[r2SCAN with HSE06 band edges] marcasite-type FeSe2 (Pnnm), O on Se's site (remark: further charges may be stable): zero-phonon energy for hole capture at a centre of charge -1 = 0.91 eV, Franck-Condon shift dFC for capture of a hole by a center of charge -1 = 0.14 eV, mean phonon energy of the q → q + 1 hole-capture transition with q = -1 = 29 meV, lower bound on the Huang–Rhys factor S for hole capture in charge state -1 = 4.9, classical NMP hole-capture barrier (initial charge state -1) = 1.03 eV, luminescence band maximum for radiative capture of a hole by the defect with charge -1 = 0.77 eV
[r2SCAN meta-GGA] Al6AuDy2Si4 (R-3m): shear modulus of elasticity = 52.4 GPa, modulus of elasticity in tension = 132 GPa, Poisson's ratio = 0.26, calculated density = 5.21 g/cm^3, bulk modulus of elasticity = 91.3 GPa, Ranganathan–Ostoja-Starzewski anisotropy index = 0.29
[HSE06 hybrid DFT] lithium hexafluorozirconate (P-31m): electronic contribution to the dielectric constant = 2.20, optical refractive index = 1.48, birefringence Δn = 0.009, reflectance R (hν < Eg) = 0.038, electronic polarizability = 6.71 Å³ per formula unit
[DFT (PBEsol)] Cu2InBS4 (I-4): atomic volume = 17.1 Å^3/atom
[a dielectric-dependent hybrid + spin-orbit coupling] interface of SrxPb1−xHfO3 (x = 0.5) with PbTiO3 (substrate: PrScO3(001)) (remark: this method failed a lab check: barrier for electrons): conduction band step from Sr0.5Pb0.5HfO3 to PbTiO3 = -1.56 eV
[r2SCAN+U] V2Mn2MgO8 (Amm2), at 600 K: cutoff frequency for 50% of the phonon heat transport in 100 nm grains = 78 cm^-1, cutoff frequency for 90% of the phonon heat transport in 100 nm grains = 329 cm^-1
[r2SCAN+U] CrAg2F7 (C2/c): elastic constant C44 = 14.9 GPa, elastic constant C55 = 24.2 GPa, elastic constant C66 = 28.1 GPa, elastic constant C15 = 20.3 GPa, elastic constant C25 = 8.8 GPa, elastic constant C35 = 9.4 GPa
[r2SCAN meta-GGA] SnTa3 (Pm-3n), Na_Ta center, 1 in 24: substitution energy = 2.26 eV
[DFT (PBEsol)] CdHg2Zn2Se5 (R3m): lowest zone-centre optic mode frequency (negative when imaginary) = 18.80 cm^-1
[r2SCAN meta-GGA] Zr4N (Cmce): atomic volume = 19.5 Å^3/atom
[r2SCAN meta-GGA] ZnMgCa2 (Cmcm): unscreened plasma energy of the conduction electrons = 4.19 eV, lowest of the three principal unscreened plasma energies = 3.23 eV, lowest plasmon excitation energy = 10.50 eV, −ε1/ε2 at 633 nm = 1.5, solar absorptance αs (opaque) = 25 %, visible transmittance T_vis at a film thickness of 10 nm = 46 %
[PBE+D3] Na2SiO3 (Cmc21): a = 10.509 angstrom, cell length b = 6.078 angstrom, cell parameter along the c axis = 4.813 angstrom; vs expt.: a = 10.43, b = 6.02, c = 4.81 Å (diffraction, on the paper's own axes)